Calculated properties

CdMoF6 (#148), under biaxial strain of -1.6% in the (0001) plane; WC; atomic volume 14.1 Å3/atom
BiAsSe (C2/m), at 2 GPa; BEEF-vdW; atomic volume 27.9 Å3/atom
La8Ge5Te (#82); r2SCAN; atomic volume 30.0 Å3/atom
Sc3VIr12 (Im-3m); PBEsol; atomic volume 14.5 Å3/atom
YScZnIn (#216); TPSS; atomic volume 22.3 Å3/atom
Ho4GaS3 (#221); r2SCAN; atomic volume 21.6 Å3/atom
Ga3PAs2 (#36); r2SCAN; atomic volume 21.9 Å3/atom
Sc6MnAs2 (#189); r2SCAN; atomic volume 20.5 Å3/atom
Bi2CuIrO6 (P21/c); r2SCAN; atomic volume 12.6 Å3/atom
C28H30O2S2 (P-1), at 4 GPa; r2SCAN+D3(BJ) (remark: doubtful: the cell isn't fully relaxed); atomic volume 7.7 Å3/atom; vs expt.: C28H30O2S2 (P-1) at ambient pressure: volume 9.95 Å³/atom (293 K, diffraction)
CoGe (Pnma); r2SCAN-L; atomic volume 13.1 Å3/atom
InGaAl2N4 (#12), 12 GPa; HSE06; atomic volume 9.2 Å3/atom